{"compound": "Mg₂Pd₉Y", "space_group": "P4/mmm", "method": "r2SCAN", "Y 4d electron count per atom (filled states)": 2.0, "band center ε_4d − E_F of occupied Y states [eV]": -2.86, "Pd 4d electron count per atom (filled states)": 9.4, "band center ε_4d − E_F of occupied Pd states [eV]": -2.55}
{"compound": "Cl₃CrRb", "space_group": "C2/c", "method": "r2SCAN+U+rVV10 shifted to the HSE06 gap", "index of refraction along b at a wavelength of 589 nm": 1.72, "refractive index at 589 nm in a direction 25° from the a axis": 1.72, "index of refraction at 589 nm for light polarized 22° from the c-axis": 1.77}
{"compound": "YPO4·2H2O", "space_group": "C2/c", "method": "HSE06", "computed monolayer bandgap E_g [eV]": 6.59}
{"compound": "FeNiTi₂", "space_group": "Fm3̄m", "method": "r2SCAN", "mean Bader atomic volume of titanium [Å3]": 10.0, "mean Bader atomic volume of iron [Å3]": 16.8, "mean Bader atomic volume of nickel [Å3]": 16.6}
{"compound": "B₂NP", "space_group": "Pmma", "method": "r2SCAN+D3(BJ)", "m_h* (harmonic average over directions) [mₑ]": 0.691}
{"compound": "SnC", "space_group": "P-6m2", "method": "WC", "electronic density of states near the Fermi level (within about 0.2 eV) [states/eV per atom]": 0.468, "avg. Fermi velocity v_F [10⁵ m/s]": 8.230}
{"compound": "C₂₀H₈NiS₁₂", "space_group": "P1̄", "method": "r2SCAN+rVV10", "absorptive part of the interband relative permittivity at 0.5 eV": 6.7, "absorptive part of the interband relative permittivity at 0.75 eV": 1.1, "absorptive part of the interband relative permittivity at 1 eV": 0.82, "absorptive part of the interband relative permittivity at 1.25 eV": 0.16, "absorptive part of the interband relative permittivity at 1.5 eV": 0.37, "absorptive part of the interband relative permittivity at 2 eV": 0.34}
{"compound": "monoclinic HfO2", "space_group": "P21/c", "system": "Al on Hf's site next to Nb on Hf's site", "method": "r2SCAN", "lowest obtained energy ΔE_min at 4.54 Å defect spacing and charge 0, measured from the closest-pair configuration [eV]": 0.24}
{"compound": "AlBaCl₅", "space_group": "C2/c", "method": "r2SCAN+rVV10", "average Bader charge of Ba [e]": 1.65, "average Bader charge of Al [e]": 2.46, "average Bader charge of Cl [e]": -0.82}
{"compound": "ZnPbO3", "space_group": "R32", "method": "r2SCAN+rVV10", "computed E_g^dir [eV]": 0.195}
{"compound": "C5H6N2S", "space_group": "C2/c", "method": "r2SCAN+rVV10 shifted to the HSE06 gap", "index of refraction along b at a wavelength of 589 nm": 1.80, "refractive index at 589 nm in a direction 22° from the a axis": 1.97, "index of refraction at 589 nm for light polarized 33° from the c-axis": 2.32}
{"compound": "PuRb₃S₈Y₃", "space_group": "R3̄m", "method": "r2SCAN+rVV10 shifted to the HSE06 gap", "n(0)": 2.13, "clamped-ion dielectric permittivity ε(∞)": 4.54, "optical constant n at 589 nm": 2.30, "optical anisotropy Δn in the long-wavelength limit": 0.178, "Δn at 589 nm": 0.316, "absorption threshold for vertical transitions at α = 1 μm⁻¹ [eV]": 2.20}
{"compound": "B₂Ca₃N₄", "space_group": "Pnnm", "method": "r2SCAN", "N rms displacement from equilibrium along a, ⟨u_a²⟩^(1/2), at 298 K [angstrom]": 0.100, "root-mean-square displacement of nitrogen atoms along b at 298 K [angstrom]": 0.100, "r.m.s. amplitude of thermal vibration of N along the c-axis at T = 298 K [angstrom]": 0.101}
{"compound": "C₁₃H₁₂F₃IN₂", "space_group": "P1̄", "method": "r2SCAN+rVV10", "electron DOS effective mass [mₑ]": 13, "conduction band effective density of states N_c at 300 K [cm^-3]": 1.2e+21, "energy separation to the next conduction band [eV]": 0.00, "hole effective mass m_p* [mₑ]": 18, "hole DOS mass m_dh [mₑ]": 9.5, "N_V (300 K) [cm^-3]": 7.3e+20}
{"compound": "O₈PdSn₂Sr₂", "space_group": "C2/m", "method": "r2SCAN", "effective electron mass at 24° to the ab-plane normal [mₑ]": 1.6, "electron effective mass at 4° from [101̄] [mₑ]": 4.3, "electron effective mass along b [mₑ]": 4.7}
{"compound": "Ba₂MnNbO₆", "space_group": "I4/mmm", "method": "r2SCAN+U shifted to the HSE06 gap", "computed E_onset − E_g [eV]": 0.46, "absorption threshold for vertical transitions at α = 10 μm⁻¹ [eV]": 4.58, "α at 589 nm (direct transitions only) [per μm]": 0.00, "limiting efficiency of a 0.5-micrometre-thick solar cell based on the direct absorption spectrum [%]": 4.5}
{"compound": "FePd₂Pt", "space_group": "P2₁/m", "method": "r2SCAN", "magnetic moment per atom [Bohr magnetons per atom]": 1.1}
{"compound": "C₉H₈N₂S₅", "space_group": "P1̄", "expt.": "volume = 13.12 Å³/atom (120 K, diffraction)", "method": "r2SCAN+rVV10", "V/N [Å³/atom]": 13}
{"compound": "MgRu", "space_group": "P4/mmm", "system": "no spin", "method": "r2SCAN", "formation enthalpy [eV per atom]": 0.2}
{"compound": "Al₃CoTi₂", "space_group": "P6₃/mmc", "method": "r2SCAN", "magnetic moment per atom [Bohr magnetons per atom]": 0.5}
{"compound": "CdZn2HgSeTe3", "space_group": "Cm", "method": "Stillinger-Weber (force field)", "V/N [Å³/atom]": 29}
{"compound": "CaH₆MgSr", "space_group": "P3̄m1", "system": "2 + 2 superlattice", "method": "HSE06", "remark": "doubtful", "electron band mass [mₑ]": 0.44}
{"compound": "CrCuHfS₄", "space_group": "Imma", "system": "at 600 K", "method": "r2SCAN", "heat-carrier mean free path (median) [nm]": 59, "median group velocity of heat-carrying phonons [km s⁻¹]": 2.5, "median τ_ph (heat carriers) [ps]": 22}
{"compound": "Ag₅AlZn₄", "space_group": "P4/mmm", "method": "r2SCAN", "formation enthalpy [eV per atom]": 0.0}
{"compound": "Ag2UO4", "space_group": "I4/mmm", "method": "PBEsol", "elastic stiffness c13 [GPa]": 71.08, "elastic stiffness c33 [GPa]": 214.7, "elastic stiffness c44 [GPa]": 10.02, "Poisson's ratio (Voigt–Reuss–Hill average)": 0.393}
{"compound": "Pd4AuAl", "space_group": "Cmmm", "method": "r2SCAN", "absorptive part of the interband relative permittivity at 3 eV": 11, "absorptive part of the interband relative permittivity at 5 eV": 4.9}
{"compound": "Fe₃Pd₅", "space_group": "Cmmm", "system": "no spin", "method": "r2SCAN", "computed E_g [eV]": 0.0}
{"compound": "H₂K₂STe", "space_group": "Cm", "method": "RPA@r2SCAN", "remark": "doubtful: it includes the strain energy of another functional's geometry", "formation energy referenced to the P1 phases of KHTe and KHS [meV atom⁻¹]": 8.525}
{"compound": "YPdZn2", "space_group": "Cmcm", "method": "r2SCAN", "average Bader charge of Y [e]": 1.68, "average Bader charge of Pd [e]": -1.19, "average Bader charge of Zn [e]": -0.24}
{"compound": "arsenopyrite-type AsRuS", "method": "full matrix elements in PBEsol, on HSE06's bands", "μ_h from full matrix elements [cm²/Vs]": 97}
{"compound": "Mg2Zn3Se3Te2", "space_group": "R3m", "system": "at 1 GPa", "method": "GW (G0W0@r2SCAN)", "computed E_g^dir [eV]": 1.868}
{"compound": "Rh₄Ta₃Ti", "space_group": "I4/mmm", "method": "r2SCAN", "lowest zone-centre optic mode frequency (negative when imaginary) [1/cm]": 73.94}